When Ce3U2O10 in Immm is calculated with r2SCAN+U (remark: the magnetic order is undecided), the magnetic moment is 0.3 Bohr magnetons per atom.
When InPtYb in Pnma, No. 62 is calculated with r2SCAN, the magnetic moment is 0.0 Bohr magnetons per atom.
When InCl (indium(I) chloride) in P4/nmm, No. 129 is calculated with r2SCAN, the magnetic moment is 0.0 Bohr magnetons per atom.
We ran r2SCAN on NiTh2LaSi in Amm2, No. 38 and found that its magnetic moment is 0.0 Bohr magnetons per atom.
We ran r2SCAN on Au2ZnBr4 in Ima2, No. 46 and found that its magnetic moment is 0.0 Bohr magnetons per atom.
When Be4FeTi in Cmmm, No. 65 is calculated with r2SCAN, the magnetic moment is 0.2 Bohr magnetons per atom.
When ScZr5 in P-62m is calculated with r2SCAN, the magnetic moment is 0.0 Bohr magnetons per atom.
We ran r2SCAN on Cu11Pd6Ca2 in R-3m, No. 166 and found that its magnetic moment is 0.0 Bohr magnetons per atom.
When SbAsSe3 in R3m is calculated with r2SCAN, the magnetic moment is 0.0 Bohr magnetons per atom.
When RbGeCl3 (rubidium germanium chloride) in P21/m, No. 11 is calculated with HSE06, the magnetic moment is 0.0 Bohr magnetons per atom.
We ran HSE06 on TiAlAc2O6 in I4/mmm, No. 139 and found that its magnetic moment is 0.0 Bohr magnetons per atom.
When Hg6ZrCa in Fm-3m, No. 225 is calculated with PBEsol, the magnetic moment is 0.0 Bohr magnetons per atom.
When RuVAs in F-43m, No. 216 is calculated with PBEsol, the magnetic moment is 0.0 Bohr magnetons per atom.
When PdNiAc2O6 in R-3, No. 148 is calculated with r2SCAN+U, the magnetic moment is 0.0 Bohr magnetons per atom.
We ran HSE06 on MnNaF4 in C2/m, No. 12 and found that its magnetic moment is 0.7 Bohr magnetons per atom.
When Bi5TiAc3 in P63/mcm, No. 193 is calculated with r2SCAN+rVV10, the magnetic moment is 0.0 Bohr magnetons per atom.
We ran r2SCAN on AlIrSr2 in Amm2, No. 38 and found that its magnetic moment is 0.0 Bohr magnetons per atom.
We ran r2SCAN+D4 on YAsPoTe3 in P4mm, No. 99 and found that its magnetic moment is 0.0 Bohr magnetons per atom.
We ran r2SCAN on AlCoPr2O6 in R-3, No. 148 (remark: 4f moments left out) and found that its magnetic moment is 0.0 Bohr magnetons per atom.
When BiTbTe3 in R3m, No. 160 is calculated with r2SCAN+rVV10 (remark: 4f moments left out), the magnetic moment is 0.0 Bohr magnetons per atom.
When Rb2Mn3Se4 in Ibam is calculated with r2SCAN, the magnetic moment is 0.0 Bohr magnetons per atom.
We ran PBE on VMnCl6 in Fdd2, No. 43 and found that its magnetic moment is 0.0 Bohr magnetons per atom.
We ran r2SCAN on Ni2In-type GaPtMn and found that its magnetic moment is 1.4 Bohr magnetons per atom. Experimentally, it has a net moment of 1.1 μB/atom (saturated by a field of about 0.5 T along c, from 2 to 50 K, by magnetometry, on a single crystal).
When Au2LaCa5 in Pmc21, No. 26 is calculated with r2SCAN, the magnetic moment is 0.1 Bohr magnetons per atom.
When Sr5Bi2Te2S6 in P-3m1 is calculated with r2SCAN+rVV10, the magnetic moment is 0.0 Bohr magnetons per atom.
We ran r2SCAN on RhRuMnSb in F-43m, No. 216 and found that its magnetic moment is 1.3 Bohr magnetons per atom.
We ran r2SCAN on Bi2PtLu3Tm3 in P-62m, No. 189 (remark: 4f moments left out) and found that its magnetic moment is 0.4 Bohr magnetons per atom.
We ran LDA on Fe2NiGaN in P4/mmm and found that its magnetic moment is 0.6 Bohr magnetons per atom.
When Ba2CoPtO6 in Amm2 is calculated with r2SCAN+U (remark: the magnetic order is undecided), the magnetic moment is 0.5 Bohr magnetons per atom.
We ran PBE on Rh6MgAs4 in P-6m2, No. 187 and found that its magnetic moment is 0.0 Bohr magnetons per atom.
We ran r2SCAN on Pb2OsZr6 in P-62m, No. 189 and found that its magnetic moment is 0.0 Bohr magnetons per atom.
We ran r2SCAN on RhReW in Ama2, No. 40 and found that its magnetic moment is 0.0 Bohr magnetons per atom.